DFT results

Formula, Symmetry, System, Theory, Remark, Calculated direct band gap [eV], experiment
discandium carbide, Fd-3m, in the unit cell of Hf2C, HSE06, doubtful, 0.591, -
Sr5MgS6, C2/m, +1.2% [010] uniaxial strain, DD-r²SCANH, -, 4.818, -
BeHgS2, R3m, -, HSE06, -, 1.823, -
Sr4Hf3O10, I4/mmm, +1% (110) biaxial strain, mBJ, -, 5.536, -
AgNCO, R3m, -, DD-RSH-CAM, -, 5.268, -
orthorhombic ZnGeN2, Pna21, +0.75% biaxial strain in the (001) plane, B3PW91, -, 3.518, unstrained ZnGeN2 (Pna21): band gap = 3.2 eV
Ga4Sb3As7, R3, -, PBEsol0, doubtful, 1.077, -
BaSrAgBi, F-43m, at 6 GPa, rSCAN, doubtful: the gap is so narrow that the bands may be crossed or inverted, 0.584, -
rhombohedral double perovskite Ba2BiTaO6, -, -, GLLB-SC, "doubtful: the cells may differ in a second way, such as a distortion that only some of them made, so their differences needn't come from the stated change", 4.422, "Ba2BiTaO6 (R-3): band gap = 3.2 eV (film, 40 nm, optical absorption)"
InSeH, P1, -, rVV10, -, 1.185, -
Zn3SSe2, Cc, "(010) surface, 5.9 Å film", HSE06, -, 3.035, -
Cd4HgS4Te, Imm2, "(010) surface, 8.5 Å film", r²SCAN, -, 1.167, -